compound  symmetry  system  theory  remark  result  expt.
Na3AsSe3  P213  -  r²SCAN+rVV10  -  C11 38.7 GPa; C12 15.4 GPa; C44 13.3 GPa  -
Mg2ZrN2  P-3m1  -  r²SCAN  -  minimum over directions of the phonon-limited resistivity ρ at 300 K (r2SCAN, with SOC correction if any) 11.92 uOhm cm  -
single-layer MoSe2 contacted by Ag(111)  -  -  r²SCAN+rVV10  -  unrelaxed work of separation W_sep 0.711 J/m²; interlayer spacing at the contact 2.76 Å; contact work function 4.52 eV; VL shift on addition of the two-dimensional layer -0.274 eV  -
B5AlAs2Sb4  P3m1  -  r²SCAN  -  wavenumber of the lowest-lying optical phonon at the Brillouin zone centre (negative if imaginary) 40.50 1/cm  -
Sr3Ru2Sn7  Cmmm  ruthenium-99 Mössbauer spectra  r²SCAN  -  Ru isomer shift relative to Ru metal -0.49 mm/s; signed quadrupole coupling constant (QCC) of Ru -0.20 mm/s; principal component of the electric field gradient at the ruthenium site -2.52 ×10²¹ V/m²; electric field gradient asymmetry η at the ruthenium nucleus 0.79  -
Mg2InSn2  Cmmm  -  r²SCAN  -  average volume per atom 25.7 Å^3/atom  -
Na2PbCuF6  P21/c  -  r²SCAN+U  -  minimum Cu–F interatomic distance 1.91 Å; minimum Na–F interatomic distance 2.28 Å; minimum Pb–F interatomic distance 2.43 Å  -
BaSrPd2Tl4  Amm2  -  r²SCAN  -  interband contribution to ε2 at 3 eV 12; interband contribution to ε2 at 5 eV 3.8  -
Si(100) with a TiSi overlayer, with segregated Ge  -  -  r²SCAN with HSE06 band edges  this method failed its lab check  electron injection barrier 0.48 eV; hole injection barrier 0.64 eV  -
I-42d CdSnAs2(100) on P-4m2 InGaAs2(001) [zincblende (100)], fit 4  -  -  r²SCAN+rVV10 with dielectric-dependent hybrid r²SCAN band edges  not checked against measurements  hole barrier from CdSnAs2 into InGaAs2 0.01 eV; electron barrier from InGaAs2 into CdSnAs2 -0.39 eV  -
C15 LuFe2  -  -  r²SCAN+rVV10  -  lattice parameter along the a axis 7.177 Å  a = 7.217 Å
Mn2Nb2O7  C2/m  -  r²SCAN+U  -  electron DOS mass mde 3.0 mₑ; conduction-band effective DOS at 300 K 1.3e+20 cm^-3; E(next same-spin CB) − E(lowest CB) 0.11 eV; effective mass of a hole (m*h) 6.2 mₑ; hole density-of-states effective mass 10 mₑ; valence band effective density of states Nv at 300 K 8.5e+20 cm^-3  -
Cu3VTe3Se  R3m  (10-11) surface, ending in half a plane of Cu over Te, from the bulk band edges  HSE  -  CBM depth below vacuum 3.49 eV  -
tetragonal Ba2YCu3O6  P4/mmm  Ba_Y + Y_Ba antisite pair, charge: 0  r²SCAN  -  ΔE for site exchange of a nearby atom pair 2.19 eV  -
NaBaNb2O6  P4/mmm  -  r²SCAN  -  average volume per atom 13.1 Å^3/atom  -
Ti4NbRu5(1 1 0) surface  P4/mmm  6.5 Å film  HSE  -  work function Φ 4.60 eV  -
zinc-blende GaAs  F-43m  B on Ga's site next to Mg on Ga's site  r²SCAN  -  lowest energy found relative to the nearest-neighbour configuration for defects 5.67 Å apart in charge state -1 0.06 eV  -
NH4CoPO4·H2O  Pnma  -  r²SCAN+U+rVV10  -  magnetic moment per atom 0.00 μB per atom  -
Cs2FeSnBr6  Immm  -  r²SCAN+U+rVV10  -  formation enthalpy -1.35 eV per atom  -
Sr3MnSn2O9  P-3m1  -  r²SCAN+U  -  splitting between the top valence band and the next same-spin band 0.00 eV  -
Y3IrCu3  C2/m  -  r²SCAN  -  calculated band gap with SOC 0.00 eV  -
Cu7Al  Fm-3m  Cu 2p XPS peak, reference: copper, in space group 225  r²SCAN  -  core-electron binding energy (CEBE) measured from the Fermi level 933.06 eV; ΔBE 0.36 eV; initial-state BE shift 0.31 eV; core-hole screening contribution to the binding energy shift 0.05 eV  -
Sr6PaO8  Fm-3m  -  r²SCAN shifted to the HSE06 gap  -  linear absorption coefficient (direct transitions, 589 nm) 5.5 per μm; ideal solar cell efficiency for a 0.5 μm thick absorber with direct absorption only 32.9 %  -
Rh3Pt  C2/m  -  r²SCAN  -  Fermi-level DOS including spin-orbit effects 1.38 per eV per atom; SOC-corrected cohesive energy 5.25 eV per atom  -